1. perovskite KZnF3 (space group Pm-3m): GGA-PBE electronic contribution to the dielectric constant 2.37 [experiment: electronic permittivity 2.17 (single crystal, infrared reflectivity at room temperature)]
2. KMnSb (space group P4/nmm): r2SCAN+rVV10 and HSE06 electronic contribution to the dielectric constant 7.14, lattice contribution to the permittivity ε_latt 2.84, refractive index n 2.67, optical anisotropy Δn 0.468, electronic zero-frequency reflectivity R(0) 0.207, clamped-ion polarisability 13.9 Å³ per formula unit
3. Y2Zr8O19 (space group P-4m2): HSE electronic contribution to the dielectric constant 4.59, refractive index n 2.14, optical anisotropy Δn 0.068, electronic zero-frequency reflectivity R(0) 0.132, clamped-ion polarisability 44.4 Å³ per formula unit [experiment: Zr0.8Y0.2O1.9 (alloy, Fm-3m): refractive index 1.93 (film, visible range, approximate, packing density about 0.90, transmittance and reflectance fit)]
4. triclinic Sb8Se9S3 (space group P-1): r2SCAN and r2SCAN+rVV10 electronic contribution to the dielectric constant 13.5, lattice contribution to the permittivity ε_latt 51.0, refractive index n 3.68, optical anisotropy Δn 0.978, electronic zero-frequency reflectivity R(0) 0.328, clamped-ion polarisability 105 Å³ per formula unit
5. hexagonal Pr4NS3Cl3 (space group P6_3mc): r²SCAN electronic contribution to the dielectric constant 5.28, lattice contribution to the permittivity ε_latt 9.47, refractive index n 2.30, optical anisotropy Δn 0.100, electronic zero-frequency reflectivity R(0) 0.155, clamped-ion polarisability 37.3 Å³ per formula unit
6. monoclinic FeMoF5 (space group C2/c): HSE electronic contribution to the dielectric constant 2.45, refractive index n 1.57, optical anisotropy Δn 0.028, electronic zero-frequency reflectivity R(0) 0.049, clamped-ion polarisability 7.87 Å³ per formula unit
7. triclinic La4Zr3O12 (space group P1): HSE electronic contribution to the dielectric constant 4.15, refractive index n 2.04, optical anisotropy Δn 0.040, electronic zero-frequency reflectivity R(0) 0.117, clamped-ion polarisability 34.1 Å³ per formula unit
8. triclinic Ti2V2O7 (space group P1): r2SCAN+U and HSE06 electronic contribution to the dielectric constant 4.93, lattice contribution to the permittivity ε_latt 9.50, refractive index n 2.22, optical anisotropy Δn 0.465, electronic zero-frequency reflectivity R(0) 0.144, clamped-ion polarisability 18.0 Å³ per formula unit
9. CuPtRhS4 (space group Imma): r²SCAN electronic contribution to the dielectric constant 14.9, lattice contribution to the permittivity ε_latt 0.28, refractive index n 3.85, optical anisotropy Δn 0.015, electronic zero-frequency reflectivity R(0) 0.346, clamped-ion polarisability 23.7 Å³ per formula unit
10. Na2PbP2O7 (space group P-1): r²SCAN electronic contribution to the dielectric constant 2.91, lattice contribution to the permittivity ε_latt 8.13, refractive index n 1.71, optical anisotropy Δn 0.069, electronic zero-frequency reflectivity R(0) 0.068, clamped-ion polarisability 14.7 Å³ per formula unit
11. Ta2NbO7F (space group Cmmm): HSE electronic contribution to the dielectric constant 4.95, refractive index n 2.23, optical anisotropy Δn 0.419, electronic zero-frequency reflectivity R(0) 0.144, clamped-ion polarisability 18.0 Å³ per formula unit
12. trigonal SrCa2As2 (space group P-3m1): HSE electronic contribution to the dielectric constant 6.37, refractive index n 2.52, optical anisotropy Δn 0.081, electronic zero-frequency reflectivity R(0) 0.187, clamped-ion polarisability 23.1 Å³ per formula unit
13. orthorhombic CsAuS (space group Cmcm): HSE electronic contribution to the dielectric constant 4.11, refractive index n 2.03, optical anisotropy Δn 0.413, electronic zero-frequency reflectivity R(0) 0.115, clamped-ion polarisability 11.7 Å³ per formula unit
14. monoclinic HfTe2S6 (space group C2/m): HSE electronic contribution to the dielectric constant 11.1, refractive index n 3.33, optical anisotropy Δn 1.543, electronic zero-frequency reflectivity R(0) 0.289, clamped-ion polarisability 40.3 Å³ per formula unit
15. Cs7Cd3Br13 (space group I4/mcm): r2SCAN and r2SCAN+rVV10 electronic contribution to the dielectric constant 2.97, lattice contribution to the permittivity ε_latt 3.92, refractive index n 1.72, optical anisotropy Δn 0.028, electronic zero-frequency reflectivity R(0) 0.070, clamped-ion polarisability 83.4 Å³ per formula unit
16. rock-salt strontium telluride: HSE electronic contribution to the dielectric constant 5.32, refractive index n 2.31, optical anisotropy Δn 0.000, electronic zero-frequency reflectivity R(0) 0.156, clamped-ion polarisability 10.4 Å³ per formula unit [experiment: refractive index 2.408 (at 589 nm)]
17. Ca3TaN3 (space group Cmcm): HSE electronic contribution to the dielectric constant 8.11, refractive index n 2.85, optical anisotropy Δn 1.451, electronic zero-frequency reflectivity R(0) 0.231, clamped-ion polarisability 20.1 Å³ per formula unit
18. MgMnO2 (space group R-3m): r2SCAN+U and HSE06 electronic contribution to the dielectric constant 3.72, lattice contribution to the permittivity ε_latt 11.3, refractive index n 1.93, optical anisotropy Δn 0.015, electronic zero-frequency reflectivity R(0) 0.101, clamped-ion polarisability 4.61 Å³ per formula unit
19. β-K2Hg3Ge2S8: HSE electronic contribution to the dielectric constant 4.86, refractive index n 2.20, optical anisotropy Δn 0.262, electronic zero-frequency reflectivity R(0) 0.141, clamped-ion polarisability 51.5 Å³ per formula unit
20. moganite-type aluminum phosphate (space group P2/c): r²SCAN electronic contribution to the dielectric constant 2.33, lattice contribution to the permittivity ε_latt 2.18, refractive index n 1.53, optical anisotropy Δn 0.011, electronic zero-frequency reflectivity R(0) 0.043, clamped-ion polarisability 5.65 Å³ per formula unit [experiment: AlPO4 (P3221): electronic permittivity 2.32 (in the basal plane, optical value quoted from Weber's handbook); AlPO4 (berlinite, P3121): refractive index 1.524 (mean of ordinary and extraordinary indices, wavelength not clearly stated)]
21. orthorhombic BaLaON (space group Pca2_1): r²SCAN electronic contribution to the dielectric constant 4.94, lattice contribution to the permittivity ε_latt 10.7, refractive index n 2.22, optical anisotropy Δn 0.064, electronic zero-frequency reflectivity R(0) 0.144, clamped-ion polarisability 12.7 Å³ per formula unit
22. PbCl2-type barium bromide chloride (space group Pnma): r2SCAN and r2SCAN+rVV10 electronic contribution to the dielectric constant 3.19, lattice contribution to the permittivity ε_latt 7.15, refractive index n 1.79, optical anisotropy Δn 0.008, electronic zero-frequency reflectivity R(0) 0.080, clamped-ion polarisability 9.77 Å³ per formula unit
23. monoclinic MnBr2·2H2O (space group C2/m): r2SCAN+U+rVV10 and HSE06 (remark: has imaginary modes) electronic contribution to the dielectric constant 2.97, lattice contribution to the permittivity ε_latt 4.80, refractive index n 1.72, optical anisotropy Δn 0.143, electronic zero-frequency reflectivity R(0) 0.070, clamped-ion polarisability 12.2 Å³ per formula unit
24. CaAgZnF6 (space group P42nm): HSE electronic contribution to the dielectric constant 2.52, refractive index n 1.59, optical anisotropy Δn 0.042, electronic zero-frequency reflectivity R(0) 0.052, clamped-ion polarisability 10.0 Å³ per formula unit
25. rhombohedral Ba3ZnPtO6 (space group R-3c): HSE electronic contribution to the dielectric constant 4.41, refractive index n 2.10, optical anisotropy Δn 0.107, electronic zero-frequency reflectivity R(0) 0.126, clamped-ion polarisability 21.6 Å³ per formula unit
26. perovskite cesium calcium hydride (space group Pm-3m): HSE electronic contribution to the dielectric constant 3.20, refractive index n 1.79, optical anisotropy Δn 0.000, electronic zero-frequency reflectivity R(0) 0.080, clamped-ion polarisability 9.84 Å³ per formula unit
27. rhombohedral Ba3Ir2O9 (space group R-3c): r2SCAN and HSE06 electronic contribution to the dielectric constant 4.90, lattice contribution to the permittivity ε_latt 11.9, refractive index n 2.21, optical anisotropy Δn 0.154, electronic zero-frequency reflectivity R(0) 0.143, clamped-ion polarisability 27.6 Å³ per formula unit
28. rhombohedral BaGa2Sb2O7 (space group R32): r²SCAN electronic contribution to the dielectric constant 3.37, refractive index n 1.84, optical anisotropy Δn 0.125, electronic zero-frequency reflectivity R(0) 0.087, clamped-ion polarisability 22.9 Å³ per formula unit, highest polar LO phonon frequency 921 1/cm
29. Rb2CuCl4 (space group Cmce): HSE electronic contribution to the dielectric constant 2.94, refractive index n 1.72, optical anisotropy Δn 0.030, electronic zero-frequency reflectivity R(0) 0.069, clamped-ion polarisability 18.1 Å³ per formula unit
30. rhombohedral KErS2 (space group R-3m): HSE electronic contribution to the dielectric constant 4.35, refractive index n 2.09, optical anisotropy Δn 0.225, electronic zero-frequency reflectivity R(0) 0.124, clamped-ion polarisability 12.5 Å³ per formula unit
31. trigonal Ba2(BO3)Br (space group P-3m1): HSE electronic contribution to the dielectric constant 2.99, refractive index n 1.73, optical anisotropy Δn 0.037, electronic zero-frequency reflectivity R(0) 0.071, clamped-ion polarisability 14.0 Å³ per formula unit
32. orthorhombic trivanadium heptoxide (space group Pmmn): r2SCAN+U+rVV10 and HSE06 electronic contribution to the dielectric constant 4.42, lattice contribution to the permittivity ε_latt 11.7, refractive index n 2.10, optical anisotropy Δn 0.364, electronic zero-frequency reflectivity R(0) 0.126, clamped-ion polarisability 15.3 Å³ per formula unit